Computed values

| Compound | Symmetry | Method | Result | experiment |
|---|---|---|---|---|
| FePd3 | Imm2 | DFT-r2SCAN | energy above the convex hull 57 meV/atom; cohesive energy 4.34 eV per atom; total DOS at the Fermi energy 0.51 per eV per atom; unenhanced Sommerfeld coefficient γ 4.80 mJ/(mol K²); volumetric mass density 10.75 g/cm^3 | FePd3 (Pm-3m): Sommerfeld coefficient 32.68 mJ/(mol K²) (atomically ordered alloy) |
| HoNi4Au | F-43m | DFT-r2SCAN | energy above the convex hull 16 meV/atom; total DOS at the Fermi energy 0.83 per eV per atom; unenhanced Sommerfeld coefficient γ 11.70 mJ/(mol K²); volumetric mass density 12.1 g/cm^3; net magnetic moment excluding 4f moments 1.36 μB per formula unit; formation energy E_f calculated with spin–orbit coupling (SOC) -0.384 eV per atom | - |
| LaGdS2 | R-3m | DFT-r2SCAN | energy above the convex hull 6 meV/atom; cohesive energy 5.81 eV per atom; total DOS at the Fermi energy 0.53 per eV per atom; unenhanced Sommerfeld coefficient γ 5.00 mJ/(mol K²); volumetric mass density 6.33 g/cm^3 | - |
| TiNiP2 | Pnma | DFT-r2SCAN | energy above the convex hull 60 meV/atom; cohesive energy 4.89 eV per atom; total DOS at the Fermi energy 0.42 per eV per atom; unenhanced Sommerfeld coefficient γ 3.96 mJ/(mol K²); volumetric mass density 5.29 g/cm^3 | - |
| Sc3Cu4Ga2 | C2/m | DFT-r2SCAN | energy above the convex hull 32 meV/atom; cohesive energy 4.13 eV per atom; total DOS at the Fermi energy 0.47 per eV per atom; unenhanced Sommerfeld coefficient γ 9.99 mJ/(mol K²); volumetric mass density 6.07 g/cm^3 | - |
| LaPdZn11 | C2/m | DFT-r2SCAN | energy above the convex hull 41 meV/atom; cohesive energy 2.15 eV per atom; total DOS at the Fermi energy 0.32 per eV per atom; unenhanced Sommerfeld coefficient γ 9.8 mJ/(mol K²); volumetric mass density 7.78 g/cm^3 | - |
| Cu3ZnGe | P-1 | DFT-r2SCAN | energy above the convex hull 84 meV/atom; cohesive energy 3.38 eV per atom; total DOS at the Fermi energy 0.24 per eV per atom; unenhanced Sommerfeld coefficient γ 2.75 mJ/(mol K²); volumetric mass density 8.18 g/cm^3 | - |
| NiPtF2 | R-3m | r2SCAN+rVV10 | energy above the convex hull 527 meV/atom; cohesive energy 4.38 eV per atom; total DOS at the Fermi energy 0.33 per eV per atom; unenhanced Sommerfeld coefficient γ 3.08 mJ/(mol K²); volumetric mass density 8.55 g/cm^3; formation energy E_f calculated with spin–orbit coupling (SOC) -1.184 eV per atom | - |
| UPdAs2 | P4/nmm | DFT-r2SCAN | energy above the convex hull 0.0 meV/atom; cohesive energy 4.63 eV per atom; total DOS at the Fermi energy 0.43 per eV per atom; unenhanced Sommerfeld coefficient γ 4.00 mJ/(mol K²); volumetric mass density 10.6 g/cm^3; formation energy E_f calculated with spin–orbit coupling (SOC) -0.817 eV per atom | - |
| Y4MgAg5 | P4/mmm | DFT-r2SCAN | energy above the convex hull 26 meV/atom; cohesive energy 3.54 eV per atom; total DOS at the Fermi energy 0.59 per eV per atom; unenhanced Sommerfeld coefficient γ 14.0 mJ/(mol K²); volumetric mass density 6.70 g/cm^3 | - |
| La2RhAu | R-3m | DFT-r2SCAN | energy above the convex hull 40 meV/atom; cohesive energy 5.00 eV per atom; total DOS at the Fermi energy 0.49 per eV per atom; unenhanced Sommerfeld coefficient γ 4.64 mJ/(mol K²); volumetric mass density 8.67 g/cm^3; formation energy E_f calculated with spin–orbit coupling (SOC) -0.811 eV per atom | - |
| Ca3Al2Ge2 | C2/m | DFT-r2SCAN | energy above the convex hull 85 meV/atom; cohesive energy 3.55 eV per atom; total DOS at the Fermi energy 0.31 per eV per atom; unenhanced Sommerfeld coefficient γ 5.11 mJ/(mol K²); volumetric mass density 3.02 g/cm^3 | - |
| SrPt2In5 | Immm | DFT-r2SCAN | energy above the convex hull 24 meV/atom; cohesive energy 3.78 eV per atom; total DOS at the Fermi energy 0.27 per eV per atom; unenhanced Sommerfeld coefficient γ 5.12 mJ/(mol K²); volumetric mass density 9.25 g/cm^3; formation energy E_f calculated with spin–orbit coupling (SOC) -0.620 eV per atom | - |
| Pd4Ga3Ge | R3 | DFT-r2SCAN | energy above the convex hull 16 meV/atom; cohesive energy 4.18 eV per atom; total DOS at the Fermi energy 0.20 per eV per atom; unenhanced Sommerfeld coefficient γ 3.76 mJ/(mol K²); volumetric mass density 9.85 g/cm^3 | - |
| HoRu2Ge2 | I4/mmm | DFT-r2SCAN | energy above the convex hull 0.0 meV/atom; total DOS at the Fermi energy 0.43 per eV per atom; unenhanced Sommerfeld coefficient γ 5.10 mJ/(mol K²); volumetric mass density 9.74 g/cm^3 | - |
| FePd2Pt | P4/mmm | DFT-r2SCAN | energy above the convex hull 3 meV/atom; cohesive energy 4.85 eV per atom; total DOS at the Fermi energy 0.62 per eV per atom; unenhanced Sommerfeld coefficient γ 5.84 mJ/(mol K²); volumetric mass density 13.29 g/cm^3; formation energy E_f calculated with spin–orbit coupling (SOC) -0.204 eV per atom | - |
| BaPtZn | P-6m2 | DFT-r2SCAN | energy above the convex hull 0.0 meV/atom; cohesive energy 3.80 eV per atom; total DOS at the Fermi energy 0.30 per eV per atom; unenhanced Sommerfeld coefficient γ 2.13 mJ/(mol K²); volumetric mass density 8.45 g/cm^3; formation energy E_f calculated with spin–orbit coupling (SOC) -0.697 eV per atom | - |
| Sc3Rh4Cu | R-3m | DFT-r2SCAN | energy above the convex hull 0.0 meV/atom; cohesive energy 5.56 eV per atom; total DOS at the Fermi energy 0.39 per eV per atom; unenhanced Sommerfeld coefficient γ 7.36 mJ/(mol K²); volumetric mass density 8.21 g/cm^3 | - |
| FePdOTe | P4/nmm | DFT-r2SCAN | energy above the convex hull 183 meV/atom; cohesive energy 4.19 eV per atom; total DOS at the Fermi energy 0.47 per eV per atom; unenhanced Sommerfeld coefficient γ 4.44 mJ/(mol K²); volumetric mass density 7.52 g/cm^3; formation energy E_f calculated with spin–orbit coupling (SOC) -0.719 eV per atom | - |
| L12 HfAl3 | - | DFT-r2SCAN | energy above the convex hull 30 meV/atom; cohesive energy 4.69 eV per atom; total DOS at the Fermi energy 0.41 per eV per atom; unenhanced Sommerfeld coefficient γ 3.80 mJ/(mol K²); volumetric mass density 6.43 g/cm^3; formation energy E_f calculated with spin–orbit coupling (SOC) -0.408 eV per atom | HfAl3 (I4/mmm): density 6.31 g/cm³ (X-ray), formation enthalpy -148 kJ/mol (at 300 K, by direct drop calorimetry) |
| Ag2Ga5 | C2/m | DFT-r2SCAN | energy above the convex hull 114 meV/atom; cohesive energy 2.74 eV per atom; total DOS at the Fermi energy 0.33 per eV per atom; unenhanced Sommerfeld coefficient γ 5.46 mJ/(mol K²); volumetric mass density 7.56 g/cm^3 | - |
| VMoPt2 | Cmmm | DFT-r2SCAN | energy above the convex hull 46 meV/atom; cohesive energy 5.88 eV per atom; total DOS at the Fermi energy 0.77 per eV per atom; unenhanced Sommerfeld coefficient γ 7.32 mJ/(mol K²); volumetric mass density 15.12 g/cm^3; formation energy E_f calculated with spin–orbit coupling (SOC) -0.463 eV per atom | - |
| Ba2Ir3InSn4 | P-4m2 | DFT-r2SCAN | energy above the convex hull 103 meV/atom; cohesive energy 4.53 eV per atom; total DOS at the Fermi energy 0.68 per eV per atom; unenhanced Sommerfeld coefficient γ 16.0 mJ/(mol K²); volumetric mass density 9.72 g/cm^3; formation energy E_f calculated with spin–orbit coupling (SOC) -0.426 eV per atom | - |
| LaRh | P6_3/mmc | DFT-r2SCAN | energy above the convex hull 0.0 meV/atom; cohesive energy 5.50 eV per atom; total DOS at the Fermi energy 0.32 per eV per atom; unenhanced Sommerfeld coefficient γ 1.52 mJ/(mol K²); volumetric mass density 8.11 g/cm^3 | - |
| Co5Si | P4/mmm | DFT-r2SCAN | energy above the convex hull 58 meV/atom; cohesive energy 4.82 eV per atom; total DOS at the Fermi energy 0.60 per eV per atom; unenhanced Sommerfeld coefficient γ 8.40 mJ/(mol K²); volumetric mass density 8.35 g/cm^3 | - |
| Sc2BiS | R-3m | DFT-r2SCAN | energy above the convex hull 94 meV/atom; cohesive energy 4.72 eV per atom; total DOS at the Fermi energy 0.52 per eV per atom; unenhanced Sommerfeld coefficient γ 4.88 mJ/(mol K²); volumetric mass density 6.26 g/cm^3; formation energy E_f calculated with spin–orbit coupling (SOC) -1.383 eV per atom | - |
| LaYAgAl | F-43m | DFT-r2SCAN | energy above the convex hull 64 meV/atom; cohesive energy 3.96 eV per atom; total DOS at the Fermi energy 0.82 per eV per atom; unenhanced Sommerfeld coefficient γ 7.72 mJ/(mol K²); volumetric mass density 5.72 g/cm^3 | - |
| Ni4AlGe | Pmc21 | DFT-r2SCAN | energy above the convex hull 0.0 meV/atom; cohesive energy 4.74 eV per atom; total DOS at the Fermi energy 0.35 per eV per atom; unenhanced Sommerfeld coefficient γ 4.92 mJ/(mol K²); volumetric mass density 8.17 g/cm^3 | - |
| Rh2AgZn3 | P4/mmm | DFT-r2SCAN | energy above the convex hull 20 meV/atom; cohesive energy 3.38 eV per atom; total DOS at the Fermi energy 0.24 per eV per atom; unenhanced Sommerfeld coefficient γ 3.30 mJ/(mol K²); volumetric mass density 10.08 g/cm^3 | - |
| Y7Pt2Bi2 | Imm2 | DFT-r2SCAN | energy above the convex hull 56 meV/atom; cohesive energy 5.00 eV per atom; total DOS at the Fermi energy 0.73 per eV per atom; unenhanced Sommerfeld coefficient γ 18.9 mJ/(mol K²); volumetric mass density 7.65 g/cm^3; formation energy E_f calculated with spin–orbit coupling (SOC) -0.915 eV per atom | - |
| K3Ca2HfO6 | C2/m | DFT-r2SCAN | energy above the convex hull 46 meV/atom; cohesive energy 5.09 eV per atom; total DOS at the Fermi energy 0.71 per eV per atom; unenhanced Sommerfeld coefficient γ 20.0 mJ/(mol K²); volumetric mass density 4.23 g/cm^3; formation energy E_f calculated with spin–orbit coupling (SOC) -2.584 eV per atom | - |
| Tl2CrCl4 | I4/mmm | r2SCAN+U+rVV10 | energy above the convex hull 23 meV/atom; total DOS at the Fermi energy 0.10 per eV per atom; unenhanced Sommerfeld coefficient γ 1.68 mJ/(mol K²); volumetric mass density 5.25 g/cm^3; formation energy E_f calculated with spin–orbit coupling (SOC) -1.185 eV per atom | - |